Computed values

We ran r²SCAN on monoclinic CoTaTe$_{3}$ (P2$_{1}$/m, No. 11) and found that its formation enthalpy is -0.31 eV atom⁻¹.

We ran r²SCAN on carbon on the sulfur site paired with carbon on the sulfur site in 2H-tungsten disulfide (P6$_{3}$/mmc, No. 194) and found that its (0/-) defect level above the top of the valence band is 0.25 eV and its (-/2-) defect level above the top of the valence band is 0.74 eV.

When tetragonal PbSi$_{6}$C$_{7}$ (I-4m2, No. 119) is calculated with r²SCAN, the lowest q = 0 optical phonon frequency ν$_{opt}$ (minus sign if imaginary) is 90.26 1/cm, the mean κ$_{lat}$ (T = 300 K) is 144.5 W/(m K), the lattice contribution to the thermal conductivity normal to the c axis at 300 K is 195.8 W/(m K) and the average κ$_{L}$ at 300 K (isotopically pure) is 158.0 W/(m K).

When Sc6IrSn2 (P-62m) is calculated with r²SCAN, the ρλ figure of merit along the worst transport axis is 47.5 ×10⁻¹⁶ Ω m² and the spin polarization of the current is 5 %.

We ran r2SCAN + SOC on p-type transport in monoclinic SnTeSe$_{4}$ (P2/m, No. 10) (remark: The undoped crystal's own electrons and holes change the coefficient by 10 μV/K or more up to 10²⁰ per cm³ at 300 K, up to 10²⁰ at 600 K and up to 10²¹ at 900 K, and the second set's often at heavier doping and lower temperature too. Those values hang on the overlap, and on giving electrons and holes the same relaxation time. r2SCAN can close a real gap. HSE06 gives these bands a gap of 0.22 eV) and found that its Seebeck coefficient S at T = 300 K and doping concentration 1e+18 cm⁻³ is 54 uV/K, its Seebeck coefficient S at T = 300 K and doping concentration 1e+19 cm⁻³ is 79 uV/K, its Seebeck coefficient S at T = 300 K and doping concentration 1e+20 cm⁻³ is 155 uV/K and its Seebeck coefficient S at T = 300 K and doping concentration 1e+21 cm⁻³ is 72 uV/K.

When monoclinic Rb$_{2}$Ba$_{3}$I$_{8}$ (C2/m, No. 12) is calculated with r2SCAN+rVV10, the Bader partial charge averaged over Rb sites is 0.85 e, the Bader partial charge averaged over Ba sites is 1.51 e and the Bader partial charge averaged over I sites is -0.78 e.

When cubic ordered Sc$_{0.75}$Al$_{0.25}$N (Pm-3m, No. 221) (under biaxial strain of +3% in the (001) plane) is calculated with rMS-RPBEl, the V/N is 11.5 Å³/atom.

We ran r²SCAN on orthorhombic Ca$_{5}$ScMg$_{6}$ (Immm, No. 71) and found that its electronic DOS at the Fermi energy is 0.77 per eV per atom.

When rhombohedral MgZrN$_{2}$ (R-3m, No. 166) (under 5 GPa pressure) is calculated with r²SCAN, the relative volume change is -2.472 %.

When Zr2PbC (P63/mmc) is calculated with r²SCAN, the wavelength of the dip in R(λ) is 700 nm and the dip reflectivity R$_{dip}$ is 48 %.

When orthorhombic Mn$_{2}$CoSi (Pmmm, No. 47) is calculated with r2SCAN + SOC, the orbital moment per Co atom (M ∥ c) is 0.046 μB and the orbital moment per Co atom (M ∥ a) is 0.037 μB.

We ran r²SCAN on monoclinic Cu$_{2}$ZrTe$_{2}$S (C2/m, No. 12) and found that its Te a-axis RMS displacement at 298 K is 0.094 Å, its √⟨u_b²⟩ of Te at 298 K is 0.100 Å, its Te c-axis RMS displacement at 298 K is 0.091 Å, its S a-axis RMS displacement at 298 K is 0.101 Å, its √⟨u_b²⟩ of S at 298 K is 0.095 Å and its S c-axis RMS displacement at 298 K is 0.104 Å.

We ran r²SCAN on monoclinic PbCeF$_{6}$ (P2/c, No. 13) and found that its Ce–F nearest-neighbor distance is 2.19 Å and its Pb–F nearest-neighbor distance is 2.38 Å.

When cubic Co$_{3}$Ge$_{4}$Si$_{3}$ (Im-3m, No. 229) is calculated with r²SCAN, the V/N is 13.6 Å³/atom.

When tetragonal Ba$_{2}$Cu$_{2}$SeSF$_{2}$ (P4mm, No. 99) is calculated with r²SCAN, the upper limit of the phonon spectrum is 365 1/cm, the highest longitudinal-optic mode frequency at the Brillouin zone centre is 365 1/cm, the mean phonon frequency is 148 1/cm, the Debye temperature from the mean phonon frequency is 283 K, the maximum phonon gap is 21 1/cm and the ZPE is 27.4 meV atom⁻¹.

When trigonal HfSn$_{4}$Se$_{9}$Te (P3m1, No. 156) is calculated with r2SCAN+rVV10, the density of states within about 0.4 eV of the Fermi energy is 0.085 states/eV per atom.

When cubic Mn$_{3}$Ga (Fm-3m, No. 225) (under 1.5 GPa pressure) is calculated with HSE (remark: doubtful), the V/N is 15.7 Å³/atom.

When Sn4S6TeSe (Cm) is calculated with r2SCAN+D3(BJ), the ρ$_{calc}$ is 4.784 g/cc, the average nearest-neighbor distance is 2.592 Å, the lattice parameter a is 16.25 Å, the unit cell dimension b is 3.746 Å, the c-axis lattice parameter is 12.83 Å and the lattice parameter β (conventional cell) is 129.0 deg.

When p-type transport in orthorhombic lithium tantalate (Cmcm, No. 63) is calculated with r2SCAN + SOC, the highest power factor normalised by the relaxation time at 300 K is 13 ×10¹⁰ W/(m K² s), the highest power factor normalised by the relaxation time at 600 K is 39 ×10¹⁰ W/(m K² s) and the highest power factor normalised by the relaxation time at 900 K is 53 ×10¹⁰ W/(m K² s).

When orthorhombic phosphorus heptabromide (Pnma, No. 62) is calculated with r2SCAN+rVV10, the bulk/shear modulus ratio is 3.25, the speed of longitudinal sound waves is 2.11 km s⁻¹, the transverse wave speed c$_{T}$ is 0.99 km s⁻¹, the average elastic wave velocity v$_{m}$ is 1.11 km s⁻¹, the Debye characteristic temperature is 104 K and the κ$_{L}$,min is 0.23 W/(m K).

We ran r²SCAN on orthorhombic Sr$_{2}$Ni$_{5}$Cu$_{5}$ (Pmmm, No. 47) and found that its formation enthalpy is -0.03 eV atom⁻¹.

When tetragonal Ba$_{2}$GeSb$_{4}$S$_{10}$(101) (P4$_{2}$/mbc, No. 135) (S-terminated, with a half layer of Ba, a half layer of S, a half layer of Ba, SbS, Sb and SbS beneath, from the bulk band edges) is calculated with HSE, the surface ionisation energy is 5.02 eV.

We ran r2SCAN+rVV10 with HSE06 band edges on the Cu$_{2}$ZnSiS$_{4}$(010)/Ge(111) interface and found that its barrier height for holes going from Cu$_{2}$ZnSiS$_{4}$ to Ge is -1.24 eV and its barrier height for electrons going from Ge to Cu$_{2}$ZnSiS$_{4}$ is 0.792 eV.

We ran EV93 on a neutral beryllium vacancy (10-fold site) in rhombohedral Be$_{17}$Hf$_{2}$ (R-3m, No. 166) (38-atom supercell) and found that its density of states within about 0.4 eV of the Fermi energy is 0.181 states/eV per atom.

We ran r2SCAN+rVV10 on cubic Fr$_{2}$PaI$_{6}$ (Fm-3m, No. 225) and found that its formation enthalpy is -1.50 eV atom⁻¹.

When p-type transport in triclinic Na$_{4}$TeO$_{5}$ (P-1, No. 2) is calculated with HSE06 + SOC (remark: The holes are so heavy that they may hop rather than move in bands, which the calculation assumes), the Seebeck coefficient S at T = 300 K and doping concentration 1e+18 cm⁻³ is 809 uV/K, the Seebeck coefficient S at T = 300 K and doping concentration 1e+19 cm⁻³ is 611 uV/K, the Seebeck coefficient S at T = 300 K and doping concentration 1e+20 cm⁻³ is 413 uV/K and the Seebeck coefficient S at T = 300 K and doping concentration 1e+21 cm⁻³ is 217 uV/K.

We ran r2SCAN+rVV10 on rhombohedral ordered K$_{0.5}$Na$_{0.5}$PbBr$_{3}$ (R3, No. 146) and found that its Na–Br nearest-neighbor distance is 2.95 Å, its Pb–Br nearest-neighbor distance is 2.99 Å and its K–Br nearest-neighbor distance is 3.16 Å.

When rhombohedral La$_{8}$CSe$_{4}$S$_{3}$ (R-3m, No. 166) is calculated with r2SCAN+rVV10, the imaginary part of the interband dielectric function at 3 eV is 2.9 and the imaginary part of the interband dielectric function at 5 eV is 6.7.

When manganese on the indium site in orthorhombic SrIn$_{2}$Se$_{4}$ (Fddd, No. 70) (Wyckoff site 32h, x = 0.09, y = 0.0, z = 0.95, growth conditions giving the lowest defect formation energy) is calculated with r2SCAN+rVV10 with HSE06 band edges, the formation energy in the -1 charge state with the Fermi level at the valence band maximum is 1.59 eV.

We ran r²SCAN on orthorhombic HgBeSe$_{2}$ (Pna2$_{1}$, No. 33) (at 300 kelvin) and found that its 50% thermal conductivity accumulation frequency at 100 nm grain size is 30 1/cm and its 90% thermal conductivity accumulation frequency at 100 nm grain size is 148 1/cm.

We ran r²SCAN on hexagonal Ir$_{2}$Zn$_{3}$Sn$_{2}$ (P6$_{3}$/mmc, No. 194) (remark: metallic, and in good metals electrons carry most of the heat) and found that its bulk/shear modulus ratio is 3.21, its speed of longitudinal sound waves is 4.25 km s⁻¹, its transverse wave speed c$_{T}$ is 1.99 km s⁻¹, its average elastic wave velocity v$_{m}$ is 2.25 km s⁻¹, its Debye characteristic temperature is 257 K and its κ$_{L}$,min is 0.68 W/(m K).

When LuN (Fm-3m) is calculated with HSE, the V/N is 13.4 Å³/atom. As measured, it has a volume of 13.53 Å³/atom (diffraction).